Calculated properties

C<sub>3</sub>Si<sub>2</sub>Ti [I-4m2] was studied in GGA-PBEsol, where its a equals 3.144 Å, its lattice parameter c equals 13.58 Å, its crystallographic density D<sub>x</sub> equals 3.465 g/cm3, its average nearest-neighbor distance equals 1.914 Å, its shortest Si–neighbor distance in the first coordination shell equals 1.890 Å and its largest Si–ligand distance in the first coordination shell equals 1.912 Å.
AgZr<sub>2</sub> [I4/mmm] (+0.75% biaxial strain in the (001) plane) was studied in GGA-PBEsol, where its a equals 3.242 Å, its lattice parameter c equals 11.79 Å, its crystallographic density D<sub>x</sub> equals 7.783 g/cm3, its average nearest-neighbor distance equals 2.985 Å, its shortest Ag–neighbor distance in the first coordination shell equals 2.985 Å and its largest Ag–ligand distance in the first coordination shell equals 3.242 Å. Measurements on unstrained AgZr2 (MoSi2 type, I4/mmm) find a = 3.246, c = 12.004 Å.
Within GGA-PBEsol, Nb [Im-3m] (at 20 GPa) is found to have an a of 3.171 Å, a crystallographic density D<sub>x</sub> of 9.680 g/cm3, an average nearest-neighbor distance of 2.746 Å, a shortest Nb–neighbor distance in the first coordination shell of 2.746 Å, a largest Nb–ligand distance in the first coordination shell of 2.746 Å and a volumetric strain of -8.845 %. As measured, Nb (Im-3m) at ambient pressure has a density of 8.55 g/cm³ (298 K). As measured, Nb (body-centred cubic, Im-3m) at ambient pressure has a = 3.3 Å (300 K, X-ray diffraction).
zincblende AlP (at 1 GPa) was studied in GGA-PBEsol, where its a equals 5.456 Å, its crystallographic density D<sub>x</sub> equals 2.370 g/cm3, its average nearest-neighbor distance equals 2.362 Å, its shortest Al–neighbor distance in the first coordination shell equals 2.362 Å, its largest Al–ligand distance in the first coordination shell equals 2.362 Å and its volumetric strain equals -1.117 %. Experimentally, AlP (cubic, F-43m) at ambient pressure has a density of 2.4 g/cm³ (300 K). Experimentally, AlP (sphalerite, F-43m) at ambient pressure has a = 5.451 Å (298 K).